Crystal	Symmetry	System	measured	Method	Remark	Result
MnF4	Pnma	-	-	r2SCAN+U+rVV10	-	number of electrons in occupied 3d states per Mn atom 4.6; barycentre of the filled part of the Mn 3d band referenced to the valence band edge Ev -3.67 eV; number of electrons in occupied 2p states per F atom 5.5; barycentre of the filled part of the F 2p band referenced to the valence band edge Ev -2.51 eV
Sr6ScGa(BO3)6	R-3	electrons	-	r2SCAN + SOC	The electrons are so heavy that they may hop rather than move in bands, which the calculation assumes	thermopower at 300 K for a doping level of 1e+18 cm⁻³ -792 μV K⁻¹; thermopower at 300 K for a doping level of 1e+19 cm⁻³ -594 μV K⁻¹; thermopower at 300 K for a doping level of 1e+20 cm⁻³ -395 μV K⁻¹; thermopower at 300 K for a doping level of 1e+21 cm⁻³ -190 μV K⁻¹
Rb2ReI4Br2	C2/m	-	-	r2SCAN+rVV10	-	E_form -0.96 eV/atom
Pt3Cu2Ga	Cmmm	-	-	r2SCAN	-	colour parameter L* 79; CIELAB red-green coordinate a* 3; CIE b* 1; CIELAB chroma C* 3
Ba3In	Pnma	-	-	r2SCAN	-	E_form -0.32 eV/atom
gamma-InSe	R3m	-	formation enthalpy = -118 kJ/mol (at 298 K)	r2SCAN+rVV10	-	E_form -0.65 eV/atom
Zn2Ga5Al2	P-1	-	-	r2SCAN	-	24 component of the elastic stiffness tensor in Voigt notation 1.2 GPa; 25 component of the elastic stiffness tensor in Voigt notation 1.8 GPa; 26 component of the elastic stiffness tensor in Voigt notation 5.6 GPa; 34 component of the elastic stiffness tensor in Voigt notation -6.5 GPa; 35 component of the elastic stiffness tensor in Voigt notation -5.9 GPa; 36 component of the elastic stiffness tensor in Voigt notation 3.3 GPa
FeIrSn	F-43m	(110) slab	-	r2SCAN	-	γ_surf 1.60 J/m2
Rb2NaTlF6	Fm-3m	-	-	r2SCAN	-	effective mass of electrons 0.79 m0
Sb2TeS2	R-3m	-	-	HSE06 + SOC	-	intrinsic thermopower at 600 K with a scattering rate proportional to the density of states -762 μV K⁻¹; intrinsic thermopower at 900 K with a scattering rate proportional to the density of states -509 μV K⁻¹
MnNi2S6	C2/m	two-dimensional (2D) nanosheet, 2 layers	-	r2SCAN+rVV10	-	cleavage energy 0.35 J/m2
YbSe2	P4/nmm	(111) slab, top layer Yb, then Se	-	r2SCAN	-	direction-averaged surface stress (tensile positive) 0.7 N/m
HfRuSi	P-62m	-	-	r2SCAN	-	number of electrons in occupied 5d states per Hf atom 3.1; occupied Hf 5d band centre relative to EF -3.09 eV; number of electrons in occupied 4d states per Ru atom 7.4; occupied Ru 4d band centre relative to EF -2.89 eV; number of electrons in occupied 3p states per Si atom 2.9; occupied Si 3p band centre relative to EF -3.94 eV
TiNi6Al3	P21/m	-	-	r2SCAN	-	DOS(EF) 0.58 per eV per atom
SrMg3SiN4	I41/a	Co substitutional on Mg, site 16f at 0.02 0.41 0.56, in the growth that favours it most	-	r2SCAN with HSE06 band edges	-	defect formation energy at the valence band maximum (q = +3) -0.32 eV; defect formation energy at the valence band maximum (q = +2) -0.35 eV; defect formation energy at the valence band maximum (q = +1) 0.02 eV; defect formation energy at the valence band maximum (q = 0) 1.33 eV; defect formation energy at the valence band maximum (q = -1) 4.00 eV; defect formation energy at the valence band maximum (q = -2) 7.48 eV
HfFe4Ni15	P4/mmm	-	-	r2SCAN	-	E_form -0.18 eV/atom
Y3Ga5O12	Ia-3d	on the r2SCAN structure	optical gap = 5.5 eV (295 K, absorption onset)	r2SCAN0	-	calculated minimum direct band gap 6.50 eV
antiferroelectric NaCN	Pmmn	(111) surface, ending in C over Na	-	r2SCAN	-	occupied surface-state energy referenced to the valence band top 0.13 eV; direction-averaged surface stress (tensile positive) 0.1 N/m
C14H12CoF2O6	P21/c	-	-	r2SCAN+rVV10	-	opposite-spin valence band edge below the VBM 0.66 eV; CBM offset between the two spin channels 0.71 eV
Mg2Zn2STe3	Pm	neutral Mg vacancy (next to 4 Te), 32-atom cell, from the pure elements	-	LDA	doubtful: it includes the strain energy of another functional's geometry	formation energy E_f 3.48 eV
CeClF3	C2/m	-	-	r2SCAN	-	calculated minimum direct band gap 1.27 eV
Ba3(VO)2(PO4)4	P-1	-	-	r2SCAN + SOC	-	VB spin splitting 0.00 meV; valence-band spin-splitting coefficient α 0.00 eV Å; spin-orbit-induced spin splitting in the conduction band 0.00 meV; spin-splitting parameter α of the conduction band 0.00 eV Å
MgGeS3	C2/c	-	-	r2SCAN	-	volume 20.8 Å^3/atom
YPO4	P-4m2	-	YPO4 (I41/amd): optical gap = 8.55 eV (powder, 7 K, exciton peak in VUV luminescence excitation spectrum)	DD-r2SCANH with spin-orbit coupling	-	calculated electronic band gap 8.29 eV
C20H32Cl2MnN4O12	P-1	-	-	r2SCAN+rVV10 shifted to the HSE06 gap	-	refractive index extrapolated to infinite wavelength 1.78; optical dielectric constant 3.18; n(589 nm) 1.86; long-wavelength Δn 0.588; birefringence at a wavelength of 589 nm 0.723; lowest photon energy with direct absorption coefficient α_dir ≥ 1 μm⁻¹ 2.83 eV
Ta2Nb2Ru	C2/m	-	-	HISS	-	calculated electronic band gap 0.00 eV
TaNb2MoCo2	Fmm2	-	-	GAM	-	mean density of states in a window of roughly ±0.2 eV centred on EF 0.972 states/eV per atom
Y3GaO6	Cmc21	at 8 GPa	-	HSE06	-	volume 12.6 Å^3/atom
SiGe(110) [F-43m]/Ga2AsP(100) [P-4m2] [zincblende (110)], fit 3	-	-	-	r2SCAN+rVV10	-	W_sep 1.78 J/m2; d_min across the interface 2.31 Å; interface dipole barrier 0.17 eV
Cu6AsSe	P4mm	-	-	r2SCAN+D4	-	bulk modulus 54 GPa
TiRuOsO6	P42nm	-	-	r2SCAN+U	-	net magnetization 0.00 Bohr magnetons per atom
PrPd2Ge	Pnma	-	-	r2SCAN	-	real relative permittivity (n² − k²) at 633 nm -0.21; absorptive part ε2 of the complex permittivity for 633 nm light 23